crystal  symmetry  system  measured  functional  remark  highest phonon wavenumber at q = 0 (without LO–TO splitting) [cm-1]
tetragonal InSi5  P4/mmm  -  -  PET-OMAD-S (machine-learned potential)  without LO-TO splitting  352
rhombohedral Pb3CdSe3Te  R3m  -  -  HSE06  without LO-TO splitting  172
tetragonal RhYGe3  I4mm  -  -  GGA-PBEsol  without LO-TO splitting  283
monoclinic Bi2AgF8  C2/m  -  -  SevenNet-0 (machine-learned potential)  without LO-TO splitting  326
orthorhombic InBiBa2S5  Cmc21  -  -  GGA-PBEsol  without LO-TO splitting  334
tetragonal NbCsRb2O4  I-42m  -  -  SG4  without LO-TO splitting  796
GaS  R-3m  -0.5% uniaxial strain along [0001]  GaS (3R rhombohedral R-3m): highest zone-centre phonon 362 cm⁻¹ (film, Raman)  r2SCAN+D3(BJ)  without LO-TO splitting  370
Ba2CuNiO4  C2/m  -3% biaxial strain in the (001) plane  -  GGA-PBEsol  without LO-TO splitting  579
tetragonal Ag4BaTe3  P4/mmm  -  -  r2SCAN+rVV10  without LO-TO splitting  141
BaRh2P2  I4/mmm  -  -  GGA-PBEsol  without LO-TO splitting  383
monoclinic Cd2OS  Cm  -  -  GGA-PBEsol  without LO-TO splitting  432
monoclinic Mo2FeBi3O12  C2/c  -  -  r2SCAN+U  without LO-TO splitting  899
BaSrGeO4  P212121  -  -  r²SCAN  without LO-TO splitting  781
orthorhombic W2Ti2CN3  Pmm2  -  -  GGA-PBEsol  without LO-TO splitting  643
cubic Co2LiSi  Fm-3m  lattice fixed to that of LiRh2Si  -  r²SCAN  without LO-TO splitting  445
cubic CdO  Fm-3m  -1.2% (001) biaxial strain  unstrained CdO (rocksalt, Fm-3m): highest zone-centre phonon 262 cm⁻¹ (infrared measurements)  BLYP  without LO-TO splitting  257
Fe5Pt4Ni  P4/mmm  -  -  GGA-PBEsol  without LO-TO splitting  279
tetragonal LiAu3  P4/mmm  lattice fixed to that of Au3Zn  -  LDA  without LO-TO splitting  416
L12 SnNi3  Pm-3m  -  -  HSE06  without LO-TO splitting  257
InAlO3  R3c  -1% biaxial strain in the (0001) plane  -  r²SCAN  without LO-TO splitting  713
Na3SbSe4  I-43m  on the lattice of Na3SbS4  -  GGA-PBEsol  without LO-TO splitting  258
tetragonal Ru4Nb5Hf3  I4/mmm  +2% [001] uniaxial strain, lateral dimensions fixed  -  GGA-PBEsol  without LO-TO splitting  224
rhombohedral Al7P2As3Sb2  R3m  -1.5% (10-10) biaxial strain  -  PET-MAD-S 1.6 (machine-learned potential)  without LO-TO splitting  449
tetragonal CdAg2SiSe4  I-42m  uniaxial strain ∥ [001]: +0.5%  -  HSE06  without LO-TO splitting  418